First-principles data

Formula  Space group  System  Functional  Result  experiment
Cs3F5  Fdd2  -  r²SCAN  E_above_hull 48 meV atom⁻¹; cohesive energy 3.01 eV per atom; calculated density 4.48 g cm⁻³  -
tetragonal Sn1 Te4 Zn2  P-42m  -  r2SCAN+rVV10  electron occupation of the 3d subshell per zinc atom 10; occupied Zn 3d band center relative to the Fermi level -6.98 eV; electron occupation of the 5s subshell per tin atom 1.4; occupied Sn 5s band center relative to the Fermi level -8.14 eV; electron occupation of the 5p subshell per tin atom 2.2; electron occupation of the 5s subshell per tellurium atom 1.9  -
tetragonal Ag3 Ca2 Ga4 Zn1  P-4m2  -  r²SCAN  ε″ (interband, 0.5 eV) 66; ε″ (interband, 0.75 eV) 41; ε″ (interband, 1 eV) 25; ε″ (interband, 1.25 eV) 18; ε″ (interband, 1.5 eV) 15; ε″ (interband, 2 eV) 11  -
orthorhombic I1 Se1 Y1  Pmmn  -2% biaxial strain in the (001) plane  MACE-MPA-0+D3(BJ) (machine-learned potential)  E<sub>strained</sub> − E<sub>unstrained</sub> 6.290 meV atom⁻¹; average of the two in-plane principal stresses (tension taken as positive) -1.474 GPa  -
Ta<sub>2</sub>Co deposited on ZnO(0001)  -  -  r²SCAN  γ<sub>int</sub> -1.90 J/m^2  -
monoclinic Al1 As2 Ba1 Li1  C2/m  -  HSE06  theoretical E<sub>g</sub> 1.3 eV  -
rhombohedral Au1 Pd1 Sn6  R-3  -  PET-OMat-S (machine-learned potential)  volume 25 Å³/atom  -
monoclinic Ga1 Pt2 Zr2  C2/c  -  r²SCAN  spectral width of the hyperbolic regime 0.00 eV; mean ε2 over 800–2500 nm (interband only, no Drude term) 42  -
tetragonal ordered In<sub>2.5</sub>Ga<sub>0.5</sub>F<sub>4</sub>  I-4  mobile holes (h⁺)  r2SCAN + spin-orbit coupling  Seebeck coefficient at 300 K and a carrier concentration of 1e+18 cm⁻³ 756 μV K⁻¹; Seebeck coefficient at 300 K and a carrier concentration of 1e+19 cm⁻³ 558 μV K⁻¹; Seebeck coefficient at 300 K and a carrier concentration of 1e+20 cm⁻³ 360 μV K⁻¹; Seebeck coefficient at 300 K and a carrier concentration of 1e+21 cm⁻³ 168 μV K⁻¹  -
tetragonal Nb4 Ni14 Pb1 Sb2  I4/mmm  -  r2SCAN, for its lowest face  surface energy 0.26 J/m^2; Φ 4.09 eV  -
monoclinic Ca2 F2 O2  C2/m  -  r2SCAN+rVV10  DFT (r2SCAN+rVV10) work of adhesion to the silver (111) surface 0.41 J/m^2; r2SCAN+rVV10 interfacial energy with Ag(111) 1.33 J/m^2; wetting ratio with the silver (111) surface calculated using r2SCAN with the rVV10 van der Waals correction 0.18  -
akimotoite (MgSiO3)  R-3  -1.5% uniaxial strain along [1-100]  AK13  theoretical smallest valence-to-conduction band gap at the same k-point 8.272 eV  unstrained MgSiO3 (enstatite, Pbca): band gap = 8.8 eV (300 K, normal-incidence specular reflectance)
cubic SrF<sub>2</sub>(111)/cubic SrS(100) stack  -  -  r2SCAN+rVV10  interfacial work of separation 0.456 J/m^2; shortest nearest-neighbour distance across the interface 2.46 Å; potential step due to the interface dipole -0.317 eV  -
La3Ag2Al9  Immm  -  r²SCAN  volume 21 Å³/atom  -
monoclinic Cs1 Sb1 Se2 (100)  P2<sub>1</sub>/c  top layer Sb, then Se  r2SCAN+rVV10  outward relaxation of surface Sb atoms relative to the slab center 0.00 Å  -
MnSn(BO3)2  R-3  -  r2SCAN+U  volume 10 Å³/atom  volume = 10.15 Å³/atom (diffraction)